{"compound": "Ge2Rh5Sc2Zn", "space_group": "No. 127", "method": "r2SCAN meta-GGA", "per-atom electron population of the occupied Sc(3d) states": 1.7, "occupied Sc 3d band center relative to the Fermi level [eV]": -2.69, "per-atom electron population of the occupied Rh(4d) states": 8.5, "occupied Rh 4d band center relative to the Fermi level [eV]": -2.81, "per-atom electron population of the occupied Zn(3d) states": 9.9, "occupied Zn 3d band center relative to the Fermi level [eV]": -7.07}
{"compound": "Ag12Sn3Zn", "space_group": "No. 123", "method": "r2SCAN meta-GGA", "average interband ε₂ between 800 and 2500 nm": 38}
{"compound": "C14H12S6", "space_group": "C2/c", "method": "r2SCAN+rVV10", "electron density-of-states effective mass [m0]": 5.8, "electron effective density of states (Nc) at 300 K [cm^-3]": 3.5e+20, "energy separation between the two lowest conduction bands [eV]": 0.00, "hole effective mass [m0]": 1.6, "hole density-of-states effective mass [m0]": 1.9, "effective density of states in the valence band at 300 K [cm^-3]": 6.8e+19}
{"compound": "zircon-type CeO4V", "method": "PBE+U", "m_spin(Ce) [Bohr magnetons]": 0.72}
{"compound": "ErMoO4Cl", "space_group": "C2/m", "method": "r2SCAN meta-GGA", "frequency of the most intense Raman mode [1/cm]": 972, "Raman peak area percent (strongest line)": 32, "Raman scattering efficiency S of the strongest mode [×10⁻⁹ per cm per sr]": 340, "total Raman efficiency S_tot [×10⁻⁹ per cm per sr]": 1000, "mean optical dielectric constant": 3.53}
{"compound": "As4Ni3PdTi2Zr", "space_group": "No. 6", "method": "r2SCAN meta-GGA", "remark": "metallic, and in good metals electrons carry most of the heat", "ratio of bulk modulus to shear modulus": 2.15, "longitudinal wave velocity [km s⁻¹]": 5.62, "vt [km s⁻¹]": 3.01, "average sound velocity [km s⁻¹]": 3.37, "θ_Debye [K]": 401, "glass limit of κ_lat [W/(m·K)]": 1.0}
{"compound": "Mg2Sc2S3Te2", "space_group": "P-3m1", "method": "r2SCAN+D3(BJ)", "calculated VBM–CBM gap [eV]": 1.86}
{"compound": "F3OSb", "space_group": "No. 2", "system": "point defect O_F, Wyckoff position 2i (0.23, 0.56, 0.52), chemical potentials set by the decomposition products", "method": "r2SCAN+rVV10 with HSE06 band edges", "remark": "further charges may be stable", "defect formation energy at the valence band maximum (q = 0) [eV]": 1.41, "defect formation energy at the valence band maximum (q = -1) [eV]": 3.70}
{"compound": "BaY2F8", "space_group": "C2/m", "method": "r2SCAN meta-GGA", "vibrational Helmholtz energy A_vib at 50 K [meV atom⁻¹]": 46, "vibrational Helmholtz energy A_vib at 100 K [meV atom⁻¹]": 44, "vibrational Helmholtz energy A_vib at 200 K [meV atom⁻¹]": 31, "vibrational Helmholtz energy A_vib at 298 K [meV atom⁻¹]": 9, "vibrational Helmholtz energy A_vib at 600 K [meV atom⁻¹]": -99, "vibrational Helmholtz energy A_vib at 1000 K [meV atom⁻¹]": -300}
{"compound": "orthorhombic perovskite CaHfS3", "method": "r2SCAN+SOC", "Seebeck coefficient S of the undoped material at 900 K [μV/K]": -216}
{"compound": "S2Se2SnSr2", "space_group": "No. 11", "system": "Mössbauer signal from 119Sn nuclei", "method": "r2SCAN+rVV10", "chemical isomer shift of tin relative to SnO2 or CaSnO3 [mm/s]": 1.34, "Mössbauer quadrupole splitting of tin [mm/s]": -0.29, "EFG Vzz (Sn) [×10²¹ V/m²]": 3.14, "EFG asymmetry parameter η at the Sn site": 0.91}
{"compound": "a-Te0.64Sb0.19Sn0.11S0.06", "method": "r2SCAN+rVV10", "remark": "a learned potential made the glass", "density [g cm⁻³]": 5.804, "Young's modulus [GPa]": 23.039, "mean coordination number ⟨r⟩": 2.763, "avg. bond length [Å]": 2.894, "formation energy per atom (E_form) [eV/atom]": -0.026}
{"compound": "As2Co", "space_group": "No. 14", "method": "HSE06+SOC", "thermoelectric power of the undoped crystal at 300 K with density-of-states scattering [μV/K]": 221, "thermoelectric power of the undoped crystal at 600 K with density-of-states scattering [μV/K]": 183, "thermoelectric power of the undoped crystal at 900 K with density-of-states scattering [μV/K]": 136}
{"compound": "Ca3Au", "space_group": "P21/m", "method": "r2SCAN meta-GGA", "worst-axis ρ0λ [×10⁻¹⁶ Ω m²]": 24.8}
{"compound": "As4GeNi", "space_group": "No. 14", "method": "r2SCAN meta-GGA", "ε2^inter(3 eV)": 22, "ε2^inter(5 eV)": 8.1}
{"compound": "AgCl5Na4", "space_group": "No. 166", "method": "PBEsol0", "average volume per atom [Å^3/atom]": 21.5}
{"compound": "As4BrO6Tl", "space_group": "No. 191", "method": "r2SCAN+rVV10", "mean Bader effective charge QB of Tl [e]": 0.86, "mean Bader effective charge QB of As [e]": 1.76, "mean Bader effective charge QB of O [e]": -1.20, "mean Bader effective charge QB of Br [e]": -0.70}
{"compound": "CuFeO5Sc2", "space_group": "No. 187", "method": "r2SCAN+U", "calculated VBM–CBM gap [eV]": 1.49}
{"compound": "InSnTe", "space_group": "No. 166", "method": "r2SCAN+SOC", "remark": "The undoped crystal's own electrons and holes change the coefficient by 10 μV/K or more up to 10¹⁸ per cm³ at 300 K, up to 10¹⁹ at 600 K and up to 10¹⁹ at 900 K, and the second set's often at heavier doping and lower temperature too. Those values, of which some even have their sign reversed, hang on the gap, and on giving electrons and holes the same relaxation time. r2SCAN usually makes a gap too narrow. HSE06 gives these bands a gap of 0.20 eV", "Seebeck coefficient S of the undoped material at 300 K [μV/K]": -45, "Seebeck coefficient S of the undoped material at 600 K [μV/K]": -48, "Seebeck coefficient S of the undoped material at 900 K [μV/K]": -72}
{"compound": "PdSe", "space_group": "No. 131", "system": "at 6 gigapascals", "method": "DFT (PBEsol)", "average volume per atom [Å^3/atom]": 20.0, "experiment": "PdSe (P42/mbc) at ambient pressure: volume 19.50 Å³/atom (153 K, diffraction)"}
{"compound": "α-O7V2Zn2 (001)", "system": "terminated by Zn over O", "method": "r2SCAN meta-GGA", "γ_surf [J m-2]": 0.68}
{"compound": "AlBa2BiO6", "space_group": "No. 225", "method": "r2SCAN meta-GGA", "modulus of rigidity [GPa]": 94, "Young's modulus [GPa]": 231}
{"compound": "Y2RuAl3", "space_group": "R-3m", "method": "r2SCAN meta-GGA", "density of electronic states at εF [per eV per atom]": 0.64}
{"compound": "B4BaO12Sb2", "space_group": "No. 15", "system": "point defect V_O^×, 8f site at (0.19, 0.18, 0.15), O-rich conditions", "method": "r2SCAN meta-GGA", "formation energy before relaxation [eV]": 4.25, "total magnetic moment change ΔM [Bohr magnetons]": 0.0}